We ran r2SCAN+U on BaLaCoO4 [P212121] and found that its field gradient Vzz (Ba) is 10.4 ×10²¹ V/m², its field gradient's asymmetry (Ba) is 0.74, its quadrupole coupling size (Ba) is 59.2 MHz, its highest NQR line (Ba) is 32.2 MHz, its field gradient Vzz (La) is 7.41 ×10²¹ V/m² and its field gradient's asymmetry (La) is 0.60.
When SiS$_2$ [P2$_1$/c, no. 14] is calculated with r2SCAN+rVV10, the isochoric specific heat at 298 K is 0.655 J/(g K).
When Pd$_3$Si$_2$ [R$\bar{3}$m, no. 166] (under biaxial strain of +1.2% in the (0001) plane) is calculated with MACE-MPA-0 (machine-learned potential), the lowest optical phonon at the zone centre (negative if imaginary) is 55.65 cm⁻¹.
We ran WC on ZrFeRhGa [F$\bar{4}$3m, no. 216] (remark: doubtful: it includes the strain energy of another functional's geometry) and found that its formation energy is -0.6 eV/atom.
We ran DFT-r2SCAN on ZrTi$_2$Co$_3$ [P4/mmm, no. 123] and found that its reflectance (450 nm) is 53 %, its reflectance (550 nm) is 49 %, its reflectance (633 nm) is 49 % and its reflectance (650 nm) is 49 %.
When ZnLuNO [Pmma, no. 51] is calculated with DFT-PBEsol, the lowest optical phonon at the zone centre (negative if imaginary) is -75.24 cm⁻¹.
We ran DFT-r2SCAN on CaNi$_3$ZnC [P6/mmm, no. 191] and found that its shear modulus is 62.8 GPa, its Young's modulus is 163 GPa, its Poisson ratio is 0.30, its density is 6.46 g/cm³, its hydrostatic bulk modulus is 136 GPa and its universal anisotropy index is 0.44.
When Ca$_2$MoO$_4$ [Pbca, no. 61] (T = 300 K) is calculated with r2SCAN+U, the frequency below which heat is carried (50%) is 77 cm-1 and the frequency below which heat is carried (90%) is 216 cm-1.
When Li$_2$In [Cmcm, no. 63] is calculated with DFT-r2SCAN, the phonon energy below which half of the resistivity at 77 K lies is 7.5 meV.
When Ti$_2$MnGa [P4/mmm, no. 123] is calculated with DFT-r2SCAN, the absorption of a small sphere in water (400 to 700 nm) is 7.2 μm²/μm³ and the absorption of a small sphere in water (700 to 1350 nm) is 3.0 μm²/μm³.
We ran DFT-r2SCAN on MgRhGa [P-6m2] and found that its interband ε2 (3 eV) is 13 and its interband ε2 (5 eV) is 7.4.
When an iron dopant on a cadmium site in Ag$_2$CdSiSe$_4$ [I$\bar{4}$2m, no. 121] is calculated with r2SCAN+rVV10 with HSE06 band edges, the zero phonon line (electron capture at charge +1) is 1.23 eV, the relaxation energy (electron capture at charge +1) is 0.13 eV, the emission peak if radiative (electron capture at charge +1) is 1.10 eV and the emission width at 300 K (electron capture at charge +1) is 0.19 eV.
We ran r2SCAN+rVV10 with HSE06 band edges on an iron dopant on a copper site in CuHg$_2$AlTe$_4$ [Pmn2$_1$, no. 31] and found that its zero phonon line (hole capture at charge 0) is 0.67 eV, its relaxation energy (hole capture at charge 0) is 0.12 eV, its emission peak if radiative (hole capture at charge 0) is 0.55 eV and its emission width at 300 K (hole capture at charge 0) is 0.19 eV.
We ran DFT-r2SCAN on La2Sb2O7 [P1] and found that its hole mass (at 6° from the normal to the bc plane) is 1.2 m_e, its hole mass (at 11° from [011]) is 2.7 m_e and its hole mass (at 10° from [01−1]) is 11 m_e.
When holes in BaAu$_2$Te$_2$ [I4$_1$/amd, no. 141] is calculated with HSE06 + spin-orbit coupling, the Seebeck coefficient at 600 K (doping 1e+18 per cm³) is 590 μV/K, the Seebeck coefficient at 600 K (doping 1e+19 per cm³) is 393 μV/K, the Seebeck coefficient at 600 K (doping 1e+20 per cm³) is 206 μV/K and the Seebeck coefficient at 600 K (doping 1e+21 per cm³) is 64 μV/K.
We ran MACE-MPA-0 (machine-learned potential) on La$_2$NiSb [Amm2, no. 38] and found that its bulk modulus is 49 GPa.
When Zr$_4$InC$_2$Se [P$\bar{6}$m2, no. 187] is calculated with SevenNet-0 (machine-learned potential) (remark: without LO-TO splitting), the highest zone-center phonon is 427 cm-1.
When Ba$_4$As [Cm, no. 8] is calculated with r2SCAN+rVV10, the log moment slope with log volume is -0.90 and the hydrostatic bulk modulus is 14.9 GPa.
When a europium dopant on a zinc site in MgZn$_2$S$_3$ [Imm2, no. 44] (optimal growth conditions for forming the defect) is calculated with r2SCAN with HSE06 band edges, the formation energy with Fermi level in mid gap is 1.61 eV.
We ran DFT-r2SCAN on ZrCuSiAs [P4/nmm, no. 129] and found that its mean Bader basin volume (Zr) is 13.8 Å³, its mean Bader basin volume (Cu) is 12.1 Å³, its mean Bader basin volume (Si) is 18.4 Å³ and its mean Bader basin volume (As) is 20.3 Å³.
When AlB2-type CrB$_2$ [P6/mmm, no. 191] is calculated with BLYP, the calculated band gap is 0.0 eV. In the lab, CrB2 (P6/mmm) shows a band gap of 0 eV (a metal, no gap).
When Y3Mg3AuAl2 [P-62m] is calculated with DFT-r2SCAN, the interband ε2 (3 eV) is 8.5 and the interband ε2 (5 eV) is 7.0.
When a gallium dopant on a silicon site in a-Si$_{36.36}$O$_{45.45}$N$_{18.18}$ (mean across sites) is calculated with DFT-HSE06 (remark: this method failed its lab check in oxides; a learned potential made the glass; HSE06 spreads holes too much in silica; the carrier often lies away from the defect), the transition level above valence band (0/-1) is 0.88 eV and the transition level below conduction band (0/-1) is 4.57 eV.
When FeScO$_2$Br$_2$ [Pmm2, no. 25] is calculated with DFT-HSE06, the sizes of the largest moments within atomic spheres (Fe) is 3.95 μB, the sizes of the largest moments within atomic spheres (Br) is 0.19 μB and the sizes of the largest moments within atomic spheres (O) is 0.18 μB.
When a neutral Pb-on-S antisite (site 1 of 3) in Pb4CdS5 [Immm] (30-atom cell) is calculated with DFT-r2SCAN, the calculated widest gap near the Fermi level is 0.400 eV and the calculated gap between filled and empty levels is 0.000 eV.
We ran DFT-r2SCAN on Tl$_2$GeSe$_3$ [P$\bar{1}$, no. 2] and found that its bulk modulus is 16 GPa.
When SnP$_3$ [R$\bar{3}$m, no. 166] is calculated with DFT-r2SCAN, the highest phonon frequency is 418 cm-1, the mean phonon frequency is 229 cm-1, the Debye temperature of the mean phonon frequency is 439 K, the widest phonon gap is 59 cm-1, the zero point energy is 42.5 meV/atom and the isochoric specific heat at 298 K is 0.417 J/(g K).
When interstitial H in Na2Cu2ZrS4 [C2/m] is calculated with r2SCAN with HSE06 band edges, the transition level above valence band (+1/0) is 0.72 eV and the transition level below conduction band (+1/0) is 0.01 eV.
When Sc$_5$Co$_2$AuIn$_2$ [P4/mbm, no. 127] is calculated with DFT-r2SCAN, the calculated band gap with spin-orbit coupling is 0.00 eV.
When Cs4Rb2Zn2O5 [C2/m] is calculated with DFT-r2SCAN, the distance to the next valence band is 0.00 eV.
When C18H12N2NiS2 [P21/c] is calculated with r2SCAN+rVV10, the energy above hull is 180 meV/atom, the cohesive energy is 5.36 eV/atom and the density is 1.86 g/cm³.
When Mg$_2$AlTi$_3$S$_8$ [R$\bar{3}$m, no. 166] is calculated with DFT-r2SCAN, the magnetic moment is 0.2 μB/atom.